First-principles data

- AgGaSe₄Zn₂ in I4̄2m, gallium vacancy (V_Ga), defect formation energy minimized over growth conditions: r²SCAN with HSE06 band edges (remark: further charges may be stable) defect formation energy at the valence band maximum (q = +1) 1.69 eV, defect formation energy at the valence band maximum (q = 0) 2.10 eV, defect formation energy at the valence band maximum (q = -1) 2.71 eV, defect formation energy at the valence band maximum (q = -2) 3.85 eV, defect formation energy at the valence band maximum (q = -3) 5.47 eV
- O₈ScSi₂Ta in I4̄, neutral silicon vacancy (V_Si) (site 1 of 2), 48-atom host supercell: TASK net magnetic moment of the simulation cell (spin only) 4.001 μB, largest atomic spin magnetic moment 0.741 μB
- Zn2SiS4 in I-42m: DFT-r2SCAN maximum longitudinal piezoelectric stress coefficient 0.15 C/m², maximum longitudinal piezoelectric strain coefficient 2.0 pC/N, maximum piezoelectric strain constant in shear 5.3 pC/N, hydrostatic piezoelectric strain coefficient (magnitude) 0.0 pC/N, largest longitudinal open-circuit electric field per unit uniaxial stress 27.7 mV m/N, highest thickness coupling coefficient k_t² 0.3 %
- GeLaRh₂Sb in P4/nmm: DFT-r2SCAN bandwidth of hyperbolic dispersion 0.00 eV, average interband ε₂ between 800 and 2500 nm 34
- Fe3Co4Ge2 in P-3m1: DFT-PBEsol magnetic moment 1.39 μB/atom
- monoclinic gallium telluride: r²SCAN+rVV10 dω/dP of the highest-frequency phonon 4.5 cm-1/GPa, Grüneisen parameter γi of the highest-wavenumber mode 0.31, min. Grüneisen γ (modes ≥ 50 cm-1) -0.3, bulk modulus 20 GPa; vs measured: bulk modulus 30 GPa (lattice constants under pressure)
- amorphous Al76Zr19Ti5 oxide: r²SCAN+rVV10 (remark: a learned potential made the glass) harmonic phonon specific heat at 100 K 0.199 kJ/(kg K), harmonic phonon specific heat at 150 K 0.348 kJ/(kg K), harmonic phonon specific heat at 200 K 0.477 kJ/(kg K), harmonic phonon specific heat at 250 K 0.581 kJ/(kg K), harmonic phonon specific heat at room temperature 0.661 kJ/(kg K), harmonic phonon specific heat at 400 K 0.771 kJ/(kg K)
- Cl₈KNpRb₂ in P2/m: r²SCAN+rVV10 n-type DOS effective mass 17 m0, effective density of states for electrons at room temperature 1.7e+21 cm^-3, E(next same-spin CB) − E(lowest CB) 1.27 eV, hole density-of-states effective mass 20 m0, 300 K effective density of valence-band states NV 2.3e+21 cm^-3, splitting between the top valence band and the next same-spin band 0.02 eV
- Hf₂Si₂N₂O₅ glass, substitutional lead on the hafnium site (Pb_Hf), site-averaged: DFT-HSE06 (remark: this method missed its lab check in oxides; a learned potential made the glass; only 3 of 6 sites gave a value) vertical level position in the gap measured from EV, charge change -2 to -1 0.58 eV, vertical CTL (-2 → -1) depth from the CBM 3.90 eV
- Mg3NbPt4 in P4/mmm: DFT-r2SCAN average net Bader charge per Mg atom 1.61 e, average net Bader charge per Nb atom 1.25 e, average net Bader charge per Pt atom -1.52 e
- aluminum tetraoxycarbide in Cmc2₁: HSEsol calculated widest gap in the density of states around EF 5.129 eV, calculated electronic gap between occupied and empty levels 5.129 eV
- CoIr₂W in Amm2: MACE-MPA-0 (machine-learned potential) polycrystalline shear modulus in the Voigt-Reuss-Hill approximation 189.3 GPa, modulus of elasticity (Hill average) 483.1 GPa, Hill-averaged Poisson ratio 0.276, longitudinal wave velocity of the polycrystalline aggregate 5.701 km/s, polycrystalline transverse sound velocity 3.170 km/s, Debye temperature ΘD from the average sound velocity 437.9 K
- AsCl₆CuRb in C2: r²SCAN+U+rVV10 shortest Cu–Cl distance 2.24 Å, shortest As–Cl distance 2.32 Å, shortest Rb–Cl distance 3.21 Å
- RbH2I3O9 in P1, interstitial H: r²SCAN with HSE06 band edges ε(-1/+1) − Ev 2.63 eV, Ec − ε(-1/+1) 2.21 eV
- amorphous Si65Y25La10 oxynitride with 36% N: a learned potential ρ_mass 3.846 g/cm^3, number density 75.585 atoms/nm³, average cation coordination number 4.938
- IrLa₄PSe₂ in P2/m: r²SCAN+rVV10 interband ε2 at 3 eV 10, interband ε2 at 5 eV 8.3
- WMo2Al8 in C2/m: DFT-r2SCAN ρλ figure of merit along the worst transport axis 410 ×10⁻¹⁶ Ω m²
- B₄CrY in Pbam, (100) facet, outermost layer B (out of YCrB₂), subsurface B, YCrB (out of YCrB₂) and B: DFT-r2SCAN WF 4.38 eV
- CoLa₂Sn₂ in C2/m: DFT-r2SCAN Vzz(Co) 3.37 ×10²¹ V/m², EFG asymmetry parameter η at the Co site 0.44, Co quadrupolar coupling constant CQ (absolute value) 34.2 MHz, highest Co NQR frequency 7.19 MHz
- Sr12Pd6In in Im-3: DFT-r2SCAN average Bader volume of Sr 26.3 Å³, average Bader volume of Pd 40.2 Å³, average Bader volume of In 77.1 Å³
- K3Cu2Br2Cl5 in I4/mmm: r²SCAN+U+rVV10 shortest Cu–Cl distance 2.37 Å, shortest Cu–Br distance 2.49 Å, shortest K–Cl distance 3.19 Å
- Au₅Ga₃ in P4/mmm, lattice fixed to that of Au₅Al₃: DFT-r2SCAN average nearest-neighbor distance ⟨dNN⟩ 2.740 Å, average distance from the Ga site to its 10 nearest neighbors 2.799 Å
- Cl₆K₂NpTl in P2₁/c, 237Np Mössbauer spectroscopy: DFT-r2SCAN Np isomer shift relative to NpAl₂ 29 mm/s
- silver antimony selenide in C2/c: r²SCAN+rVV10 C11 46.0 GPa, C12 17.1 GPa, C13 33.1 GPa, C22 23.8 GPa, C23 19.7 GPa, C33 64.6 GPa